DFT results

| Compound | Space group | Case | Method | Remark | Result | experimental value |
|---|---|---|---|---|---|---|
| bct indium metal | - | - | PBEsol+SOC | - | electronic density of states near the Fermi level (within about 0.2 eV) 0.434 states/eV per atom; average v_F 15.04 10⁵ m/s | - |
| MoHfSe₅ | I4mm, #107 | - | r2SCAN | - | electronic density of states near the Fermi level (within about 0.2 eV) 0.595 states/eV per atom | - |
| NiRuGe₂(001) surface | P2₁/m, #11 | 12.6 Å thin film | PBE | - | electronic density of states near the Fermi level (within about 0.2 eV) 0.399 states/eV per atom | - |
| GaPt₂Ta | Fm3̄m, #225 | - | WC | - | electronic density of states near the Fermi level (within about 0.2 eV) 0.630 states/eV per atom; average v_F 5.222 10⁵ m/s | - |
| MgNaGe | P4/nmm, #129 | - | PBEsol | doubtful | electronic density of states near the Fermi level (within about 0.2 eV) 0.457 states/eV per atom | - |
| Mo₂WTa(110) surface | Fm3̄m, #225 | 9.0 Å thin film | r²SCAN+SOC | doubtful | electronic density of states near the Fermi level (within about 0.2 eV) 0.640 states/eV per atom | - |
| Pb₂Si | Fm3̄m, #225 | - | PBE | - | electronic density of states near the Fermi level (within about 0.2 eV) 0.402 states/eV per atom; average v_F 7.489 10⁵ m/s | - |
| rock-salt ScAs | Fm-3m | - | r2SCAN | - | electronic density of states near the Fermi level (within about 0.2 eV) 0.109 states/eV per atom; isotropically averaged Drude plasma energy 2.600 eV; orientationally averaged ρλ figure of merit 52.49 10⁻¹⁶ Ω m² | - |
| CoRhFe₂ | P4/mmm, #123 | shear strain of +1.12% between the [100] and [001] directions | vdW-DF-C09 | - | electronic density of states near the Fermi level (within about 0.2 eV) 0.820 states/eV per atom; average v_F 2.861 10⁵ m/s; near-E_F spin polarization -65.87 %; largest atomic spin magnetic moment 2.894 μ_B; E_strained − E_unstrained 0.801 meV atom⁻¹; shear stress τ 1.861 GPa | - |
| Cr3Si-type trimolybdenum silicide | - | - | LAK | doubtful | electronic density of states near the Fermi level (within about 0.2 eV) 0.430 states/eV per atom | - |
| CoTi | Pm-3m | on the lattice of CoGa | r2SCAN | - | electronic density of states near the Fermi level (within about 0.2 eV) 0.626 states/eV per atom; average v_F 4.598 10⁵ m/s; near-E_F spin polarization 66.99 %; largest atomic spin magnetic moment 1.100 μ_B | - |
| Sn₂CuAg | Pmm2, #25 | in the unit cell of AgCuAl₂ | PBEsol | - | electronic density of states near the Fermi level (within about 0.2 eV) 0.335 states/eV per atom; isotropically averaged Drude plasma energy 9.978 eV; orientationally averaged ρλ figure of merit 6.797 10⁻¹⁶ Ω m² | - |
| SbGaNAs | Pmm2, #25 | - | r2SCAN | - | electronic density of states near the Fermi level (within about 0.2 eV) 0.230 states/eV per atom; average v_F 5.833 10⁵ m/s; isotropically averaged Drude plasma energy 3.518 eV; orientationally averaged ρλ figure of merit 26.23 10⁻¹⁶ Ω m² | - |
| rock-salt niobium(IV) carbide | - | -1.2% axial strain in the [110] direction | r2SCAN | - | electronic density of states near the Fermi level (within about 0.2 eV) 0.351 states/eV per atom; average v_F 8.415 10⁵ m/s; isotropically averaged Drude plasma energy 7.726 eV; orientationally averaged ρλ figure of merit 7.072 10⁻¹⁶ Ω m²; E_strained − E_unstrained 2.557 meV atom⁻¹; longitudinal stress in uniaxial tension (+) or compression (−) -6.095 GPa | - |
| aluminium | Fm3̄m, #225 | - | PBE | - | electronic density of states near the Fermi level (within about 0.2 eV) 0.409 states/eV per atom; average v_F 14.19 10⁵ m/s; isotropically averaged Drude plasma energy 12.49 eV; orientationally averaged ρλ figure of merit 4.989 10⁻¹⁶ Ω m² | plasma energy 12.3 eV (Drude fit to optical data), product of resistivity and mean free path 7.6 10⁻¹⁶ Ω m² (single crystal, by Fuchs' model, residual resistivity against thickness) |
| beryllium | P6₃/mmc, #194 | - | r2SCAN | - | electronic density of states near the Fermi level (within about 0.2 eV) 0.054 states/eV per atom | - |